DFT results

Within GGA-PBEsol, the (010) face of indium aluminum fluoride In2AlF6 (C2/m) (3.6 Å thick) is found to have a density of states within about 0.2 eV of the Fermi level of 0.071 states/eV per atom.
Within LAK, intermetallic TaMoW2 (Fm-3m) (lattice fixed to that of TaNbW2) is found to have a density of states within about 0.2 eV of the Fermi level of 0.386 states/eV per atom.
Nb2Mo2CN3 (110) (P2/m) (5.1 Å thick) was studied in HSE, where its density of states within about 0.2 eV of the Fermi level equals 0.420 states/eV per atom.
intermetallic BaPd2Al (100) (Pmmn) (8.6 Å thick) was studied in GGA-PBEsol, where its density of states within about 0.2 eV of the Fermi level equals 0.468 states/eV per atom.
Within BLYP, Sr2SnSb2 (Immm) (on the lattice of Sr2SnBi2) is found to have a density of states within about 0.2 eV of the Fermi level of 0.409 states/eV per atom.
InCu3O2 (R-3m) (at 10 GPa) was studied in HSE, where its density of states within about 0.2 eV of the Fermi level equals 0.082 states/eV per atom.
Within GGA-PBEsol, iron monosilicide (Pm-3m) ((111) plane strained biaxially by +1%) is found to have a density of states within about 0.2 eV of the Fermi level of 0.339 states/eV per atom, a mean Fermi velocity of 1.599 10⁵ m/s, an energy relative to the unstrained cell of 2.456 meV/atom and a mean in-plane stress, positive in tension of 3.900 GPa.
Cd4SSeTe2 (R-3m) (at p = 1.5 GPa) was studied in r²SCAN, where its density of states within about 0.2 eV of the Fermi level equals 0.208 states/eV per atom.
Within N12-SX, the niobium silicide NbSi (Cmcm) is found to have a density of states within about 0.2 eV of the Fermi level of 0.401 states/eV per atom and a mean Fermi velocity of 6.813 10⁵ m/s.
Within HSE, intermetallic CeNiHg (P-62m) is found to have a density of states within about 0.2 eV of the Fermi level of 0.751 states/eV per atom.
the magnesium cobalt antimonide MgCoSb (F-43m) was studied in HISS, where its density of states within about 0.2 eV of the Fermi level equals 0.549 states/eV per atom and its mean Fermi velocity equals 7.384 10⁵ m/s.
Within r²SCAN, the calcium copper silicide CaCuSi3 (I4mm) is found to have a density of states within about 0.2 eV of the Fermi level of 0.183 states/eV per atom, a Drude plasma energy (mean over directions) of 5.773 eV, a Drude plasma energy (in the basal plane) of 6.809 eV, a Drude plasma energy (along c) of 2.695 eV, a resistivity times mean free path, ρλ (mean over directions) of 17.41 10⁻¹⁶ Ω m² and a resistivity times mean free path, ρλ (in the basal plane) of 13.03 10⁻¹⁶ Ω m².
Within HSE, intermetallic GdAuZn2Ga (I-4m2) is found to have a density of states within about 0.2 eV of the Fermi level of 0.404 states/eV per atom, a spin polarisation near the Fermi level of 5.24 % and a largest spin moment on one atom of 7.186 μB.
Within BEEF-vdW, intermetallic CoPt (R3m) is found to have a density of states within about 0.2 eV of the Fermi level of 1.127 states/eV per atom, a spin polarisation near the Fermi level of -51.97 % and a largest spin moment on one atom of 1.935 μB. As measured, CoPt (P4/mmm) has an ordered moment of 1.7 μB (powder, for Co, neutron diffraction).
intermetallic Ni3Au2AgBi2 (Amm2) was studied in OFR2, where its density of states within about 0.2 eV of the Fermi level equals 0.573 states/eV per atom.
Within BLYP+SOC, intermetallic Mg4AgAl (I422) is found to have a density of states within about 0.2 eV of the Fermi level of 0.436 states/eV per atom.